First-principles data

- CdC<sub>4</sub>N<sub>2</sub>H<sub>4</sub>Cl<sub>2</sub> [#12]: r2SCAN+rVV10 constant-volume heat capacity at 50 K 47 J/(mol K), constant-volume heat capacity at 100 K 91 J/(mol K), constant-volume heat capacity at 200 K 129 J/(mol K), constant-volume heat capacity at 298 K 157 J/(mol K), constant-volume heat capacity at 600 K 225 J/(mol K), constant-volume heat capacity at 1000 K 268 J/(mol K)
- Co<sub>2</sub>Zn<sub>2</sub>Ge [#164]: r2SCAN E above hull 120 meV/atom, cohesive energy (E<sub>coh</sub>) 3.22 eV atom⁻¹, density of states at the Fermi level 0.68 per eV per atom, Sommerfeld constant without mass enhancement 7.95 mJ/(mol K²), D<sub>calc</sub> 7.89 g/cc
- Co(HSeO3)2·2H2O [P21/c]: r2SCAN+U+rVV10 vibrational entropy at 50 K 27 J/(mol K), vibrational entropy at 100 K 80 J/(mol K), vibrational entropy at 200 K 184 J/(mol K), vibrational entropy at 298 K 270 J/(mol K), vibrational entropy at 600 K 471 J/(mol K), vibrational entropy at 1000 K 646 J/(mol K)
- copper(II) oxide (CuO) [#131]: r2SCAN vibrational entropy at 50 K 2.6 J/(mol K), vibrational entropy at 100 K 10.2 J/(mol K), vibrational entropy at 200 K 26.6 J/(mol K), vibrational entropy at 298 K 40.8 J/(mol K), vibrational entropy at 600 K 71.4 J/(mol K), vibrational entropy at 1000 K 95.8 J/(mol K) [measured: CuO (C2/c): standard entropy 42.6 J/(mol K) (298.15 K, evaluated compilation)]